formula  symmetry  method  result  experiment
Fe2 Ni5 Rh5  C2/m, no. 12  r²SCAN  principal EFG component Vzz at the Fe site -2.01 ×10²¹ V/m²; quadrupole asymmetry parameter for iron 0.53  -
Ba1 Br6 Cs2 Tl1  P21/c, no. 14  r²SCAN+rVV10  principal EFG component Vzz at the Cs site -2.51 ×10²¹ V/m²; quadrupole asymmetry parameter for cesium 0.65; abs(CQ) for Cs 0.208 MHz; highest nuclear quadrupole resonance frequency of cesium 0.043 MHz; principal EFG component Vzz at the Tl site 2.88 ×10²¹ V/m²; quadrupole asymmetry parameter for thallium 0.82  -
Ag4 Al4 Ca1  I4/m, no. 87  r²SCAN  principal EFG component Vzz at the Al site -1.92 ×10²¹ V/m²; quadrupole asymmetry parameter for aluminum 0.06; abs(CQ) for Al 6.80 MHz; highest nuclear quadrupole resonance frequency of aluminum 2.04 MHz  -
BaAuGaGe2  I-4m2  r²SCAN  principal EFG component Vzz at the Ba site 0.83 ×10²¹ V/m²; quadrupole asymmetry parameter for barium 0.00; abs(CQ) for Ba 4.74 MHz; highest nuclear quadrupole resonance frequency of barium 2.37 MHz; principal EFG component Vzz at the Ga site -6.45 ×10²¹ V/m²; quadrupole asymmetry parameter for gallium 0.00  -
calcium titanate  P4mm, no. 99  r²SCAN  principal EFG component Vzz at the Ca site 1.19 ×10²¹ V/m²; quadrupole asymmetry parameter for calcium 0.00; abs(CQ) for Ca 1.17 MHz; highest nuclear quadrupole resonance frequency of calcium 0.251 MHz; principal EFG component Vzz at the Ti site 2.14 ×10²¹ V/m²; quadrupole asymmetry parameter for titanium 0.00  CaTiO3 (Pnma): field gradient asymmetry = 0.75 (for Ca, by solid-state nuclear magnetic resonance, on a powder), quadrupole coupling = 2.09 MHz (for Ca, for ⁴³Ca, by solid-state nuclear magnetic resonance, on a powder)
Y5GaTe4  I4/m  r²SCAN+rVV10  principal EFG component Vzz at the Ga site 3.13 ×10²¹ V/m²; quadrupole asymmetry parameter for gallium 0.00; abs(CQ) for Ga 12.9 MHz; highest nuclear quadrupole resonance frequency of gallium 6.46 MHz; principal EFG component Vzz at the Te site 4.26 ×10²¹ V/m²; quadrupole asymmetry parameter for tellurium 0.16  -
Ag1 Sb1 Zn1  Aem2, no. 39  r²SCAN  principal EFG component Vzz at the Sb site -5.67 ×10²¹ V/m²; quadrupole asymmetry parameter for antimony 0.49; abs(CQ) for Sb 74.5 MHz; highest nuclear quadrupole resonance frequency of antimony 21.4 MHz  -
As1 Cl2 F6 Rb3  C2/m, no. 12  r²SCAN  principal EFG component Vzz at the As site 0.86 ×10²¹ V/m²; quadrupole asymmetry parameter for arsenic 0.03; abs(CQ) for As 6.47 MHz; highest nuclear quadrupole resonance frequency of arsenic 3.24 MHz; principal EFG component Vzz at the Cl site 1.87 ×10²¹ V/m²; quadrupole asymmetry parameter for chlorine 0.21  -